First-principles data

| compound | space group | case | method | remark | result | lab value |
|---|---|---|---|---|---|---|
| BiAl2Te4 | No. 126 | - | r2SCAN shifted to the HSE06 gap with spin–orbit coupling | - | refractive index perpendicular to the c axis at 589 nm 3.37; refractive index n in the crystallographic c direction at λ = 589 nm 3.21 | - |
| CaBe11Se12 | No. 162 | - | HSE06 hybrid DFT | - | net magnetic moment μ 0.00 μ_B/atom | - |
| LiTlC | No. 216 | - | DFT (PBEsol) | - | ΔEf 0.77 eV/atom | - |
| C8H21NO4S | No. 2 | - | rVV10 | - | lattice constant a 8.016 Å; unit-cell edge length b 8.392 Å; c 9.582 Å; D_calc 1.342 g/cm3; average nearest-neighbor distance 1.132 Å | a = 8.128, b = 8.4, c = 9.856 Å (single crystal, 295 K, single-crystal X-ray diffraction, on the paper's own axes) |
| CoAgNi4Ga2 | No. 139 | - | r2SCAN meta-GGA | - | electronic DOS in a window of about ±0.4 eV centered on the Fermi energy 0.546 states/eV per atom; electron spin polarization in an energy window around EF -40.77 %; largest normal-mode wavenumber at the simulation cell's Brillouin-zone center 296.6 cm-1; maximum local spin moment 1.971 Bohr magnetons; mixing energy relative to CoNi2Ga and AgNi2Ga in the P4/mmm structure 28.06 meV atom⁻¹ | - |
| Pt5Cu4Al | No. 123 | - | r2SCAN meta-GGA | - | width of the hyperbolic region 0.00 eV; mean imaginary part of the interband dielectric function from 800 to 2500 nm 42 | - |
| Pt7InSn2Bi2 | No. 139 | - | r2SCAN meta-GGA | - | N(EF) including spin-orbit coupling 0.51 per eV per atom | - |
| KHg2RuBr8 | No. 2 | - | HSE06 hybrid DFT | - | theoretical energy band gap 1.78 eV | - |
| Cu6TiSi2S9 | No. 44 | - | the study of doping limits (r2SCAN, against HSE06's band edges) | - | p-type dopability limit above the valence band edge -0.26 eV; n-type doping limit below the conduction band minimum 0.14 eV | - |
| CuAu2PS4 | P1 | at 300 K | r2SCAN meta-GGA | - | phonon frequency at 50% of cumulative κ_lat (grain size 100 nm) 25 cm-1; phonon frequency at 90% of cumulative κ_lat (grain size 100 nm) 71 cm-1 | - |
| Ba2MgBi2 | Cmc21 | - | r2SCAN+rVV10 | - | convex hull distance ΔE_hull 0.0 meV atom⁻¹; cohesive energy per atom 3.29 eV/atom; D_calc 5.98 g/cm3; heat of formation with spin-orbit effects included -1.005 eV/atom | - |
| Cu2C3S3 | No. 2 | - | r2SCAN meta-GGA | - | theoretical energy band gap 0.00 eV | - |
| MgNb3O8 | No. 8 | - | r2SCAN meta-GGA | - | average electron effective mass 2.70 m_0 | - |
| Fm-3m Rb2Te(110) on P4mm BaTiO3(210), fit 2 | - | - | r2SCAN+rVV10 with HSE06 band edges | - | valence band offset of the film with respect to the substrate 1.30 eV; conduction band offset of the film with respect to the substrate 0.538 eV | - |
| AgPtF5 | C2/c | - | HSE06 with spin–orbit coupling | - | Seebeck coefficient α at 900 K without doping -951 μV K⁻¹ | - |
| Nb6C5 on InGaAs2(001) | - | - | r2SCAN with HSE06 band edges | this method failed its lab check | n-type SBH -0.18 eV; p-type SBH 0.70 eV | - |